DFT results

Task: estimate the PBEsol result for HgIn4As4Se (R3m).
Answer: softest optical mode frequency at q = 0 (negative if unstable) 21.80 cm^-1

Q: What does r2SCAN give for Mg2Sc2Cu (I4/mmm) (-1% uniaxial strain along [100]) (remark: doubtful: two programs disagree under PBEsol)?
A: The lattice parameter c is 19.42 Å.

Q: What does r2SCAN+rVV10 give for hexagonal Mg(0001) grown on rhombohedral TlErS₂(0001) (remark: this method failed a lab check: work of separation)?
A: The ideal work of separation (W_sep) is 0.229 J m-2.

Task: estimate the PBEsol result for CrSb₂ (Pnnm, No. 58).
Answer: V/N 21.9 Å³ per atom
When it is measured, the volume is 22.59 Å³/atom (diffraction).